First-principles data

## CsNb6I11 (P6322)
r2SCAN+rVV10 results
avg. Bader vol. (Cs): 43.0 Å³
avg. Bader vol. (Nb): 16.3 Å³
avg. Bader vol. (I): 44.3 Å³

## InAsS4 (I-4), valence-band holes
r2SCAN+SOC results
thermoelectric power at room temperature and a carrier density of 1e+18 cm⁻³: 584 uV/K
thermoelectric power at room temperature and a carrier density of 1e+19 cm⁻³: 387 uV/K
thermoelectric power at room temperature and a carrier density of 1e+20 cm⁻³: 210 uV/K
thermoelectric power at room temperature and a carrier density of 1e+21 cm⁻³: 117 uV/K

## Ga(NO2)(NO3)4 (C2), (20-1) surface
r2SCAN+rVV10 results
surface formation energy: 0.20 J/m2

## perovskite BaHfS3, (001) surface, 3.5 Å film
SG4 results
computed bandgap: 0.77 eV

## GdOBr (P4/nmm)
r2SCAN+rVV10 results
Gd 5d electron count per atom (filled states): 1.2
barycentre of the filled part of the Gd 5d band referenced to the valence band edge E_v: -2.42 eV
Gd 4f electron count per atom (filled states): 7.1
barycentre of the filled part of the Gd 4f band referenced to the valence band edge E_v: -2.64 eV
O 2p electron count per atom (filled states): 4.8
barycentre of the filled part of the O 2p band referenced to the valence band edge E_v: -1.97 eV

## Pt2Te (P63/mmc), +4.5% uniaxial strain along [1-100]
GGA-PBEsol results
lowest ω_opt(Γ) (< 0 if imaginary): 51.57 cm⁻¹

## RhPSe (P2_13)
GGA-PBEsol results
Voigt–Reuss–Hill shear modulus: 101.6 GPa
Hill-averaged Young's modulus: 254.0 GPa
single-crystal elastic constant C11: 354.3 GPa
single-crystal elastic constant C12: 77.02 GPa
single-crystal elastic constant C44: 82.32 GPa

## NiZnTe (F-43m)
r²SCAN results
remark: without LO-TO splitting
highest optical phonon frequency at Γ: 160 cm⁻¹

## Pt5Sn (C2/m)
r²SCAN results
Fermi-level density of states: 0.81 per eV per atom

## La4AsSe3 (Pm-3m)
r2SCAN+rVV10 results
EFG tensor eigenvalue V_zz for As: 0.00 ×10²¹ V/m²
EFG tensor eigenvalue V_zz for Se: 1.02 ×10²¹ V/m²
EFG asymmetry (Se): 0.00

## Fm-3m MgO(100)/P2_1/c Pb2O3(10-1) interface
r2SCAN+rVV10 with HSE06 band edges results
hole barrier from MgO into Pb2O3: 0.20 eV
electron barrier from Pb2O3 into MgO: 4.90 eV

## CoMnP4O12 (C2/c)
r2SCAN+U shifted to the HSE06 gap results
absorption threshold for vertical transitions at α = 1 μm⁻¹: 5.89 eV
computed optical absorption onset relative to E_g: 1.06 eV
absorption threshold for vertical transitions at α = 10 μm⁻¹: 8.23 eV
direct-transition absorption coefficient α(589 nm): 0.00 per μm
ideal solar cell efficiency η (thickness L = 0.5 μm, direct absorption): 0.0 %

## Rh2Au3Zn4 (P-3m1), (10-10) surface, 11.1 Å film
vdW-DF3-opt1 results
E_vac − E_F: 4.94 eV

## MnH12TeO9 (R3), at 3 GPa
r2SCAN+SOC results
net spin moment: 0.22 Bohr magnetons per atom

## K2HoNpO6 (Fm-3m)
r²SCAN results
first-neighbor distance r(Np–O): 2.01 Å
first-neighbor distance r(Ho–O): 2.23 Å
first-neighbor distance r(K–O): 3.00 Å

## double perovskite Gd2ZnTiO6
r²SCAN results
volume per atom: 11.6 Å³ per atom

## Zr3Rh7Si4 (C2/m), (001) surface, ending in Si over RhSi
r²SCAN results
E_vac − E_F: 4.92 eV

## BaAl(PO4)2 (P-3m1)
HSE results
computed energy gap for one spin direction: 7.85 eV

## Pd6CuAg2 (C2/m)
r²SCAN results
real permittivity ε′ at 633 nm: -10
imaginary part of the relative permittivity at 633 nm: 19

## SrBa3Au4 (P3m1)
HSE results
remark: without LO-TO splitting
highest optical phonon frequency at Γ: 111 cm⁻¹

## Cd2Ge (Fm-3m)
HISS results
remark: without LO-TO splitting
highest optical phonon frequency at Γ: 122 cm⁻¹

## CaAuSn (Imm2)
r²SCAN results
volume per atom: 24.0 Å³ per atom
measured: CaAuSn (Pnma): volume = 23.54 Å³/atom (diffraction)

## Sc(NH3)Cl3 (P-1)
r2SCAN+rVV10 results
F_vib(50 K): 147 meV per atom
F_vib(100 K): 144 meV per atom
F_vib(200 K): 131 meV per atom
F_vib(298 K): 111 meV per atom
F_vib(600 K): 19 meV per atom
F_vib(1000 K): -150 meV per atom

## La3CoGa3Sn2 (P-62m)
r²SCAN results
ρλ figure of merit along the worst transport axis: 34.6 ×10⁻¹⁶ Ω m²
spin polarization of the current: 43 %

## C4H8ErNO8 (P2_1)
r2SCAN+rVV10 results
electron density-of-states effective mass: 5.2 m_0
effective conduction band density of states (300 K): 3e+20 cm^-3
energy separation between the two lowest conduction bands: 0.04 eV
effective mass (holes): 9.6 m_0
m*_DOS,h: 11 m_0
N_v at room temperature: 9.4e+20 cm^-3

## CaAg5In2 (Immm)
r²SCAN results
volume per atom: 21.7 Å³ per atom

## Na2PtC2 (P-3m1), at 600 K
r²SCAN results
lattice thermal conductivity (k_L): 4.2 W/m·K
isotopically pure lattice thermal conductivity: 4.2 W/m·K
phonon thermal conductivity κ_ph in grains of size 100 nm: 3.5 W/m·K
lattice thermal diffusivity α_L: 2.0 mm²/s
isochoric volumetric heat capacity: 2.09 MJ/(m³ K)
heat-capacity-weighted anharmonic linewidth (% of frequency): 7.5

## Ti9C2N4 (P-3c1)
r²SCAN results
volume-normalized absorption cross section of a small nanosphere in water (400–700 nm): 15 μm²/μm³
volume-normalized absorption cross section of a small nanosphere in water (700–1350 nm): 6.2 μm²/μm³

## double perovskite Ba2MgWO6
GGA-PBEsol results
heat of formation: -2.88 eV per atom

## Ga2TeS (P-3m1), +0.8% uniaxial strain along [1-100]
BEEF-vdW results
E_strained − E_unstrained: 0.209 meV per atom
uniaxial tensile stress (negative in compression): 0.456 GPa

## CaCrF5 (C2/c), neutral Ca vacancy, Ca-rich
r2SCAN+U results
ΔM_net: 0.0 Bohr magnetons

## ScPt2Al2 (P21/m)
r²SCAN results
unscreened Drude plasma frequency ħω_p: 3.20 eV
minimum unscreened ħω_p over polarizations: 1.96 eV
lowest bulk plasmon energy: 16.90 eV
total solar absorptance of an opaque surface: 47 %
luminous transmittance of a 10 nm thick film: 25 %
bandwidth of hyperbolic dispersion: 0.00 eV